Crystal; Symmetry; Case; Method; Result; measured
Zn₂GeSiN₄; P2₁; -; DFT (r2SCAN); maximum polar-mode LO frequency ωLO 951 1/cm; -
Y₃AgO₆; P1̄; at 300 K; DFT (r2SCAN); "lattice thermal conductivity along the a axis 9.9 W/(m·K); κL,b 11 W/(m·K); lattice thermal conductivity κl in the c direction 8.4 W/(m·K)"; -
cubic perovskite strontium ferrate(IV); Pm3̄m; -; DFT (LDA); net magnetic moment μ 0.66 μB/atom; saturation moment per atom 0.7 μB (in a saturating field, 4 K, pulsed-field magnetization along [111])
AgAu₇Ga₂Sn₂; I4/mmm; -; DFT (r2SCAN); "reflectivity at 450 nm 73 %; reflectivity at 550 nm 79 %; reflectivity at 633 nm 79 %; reflectivity at 650 nm 79 %"; -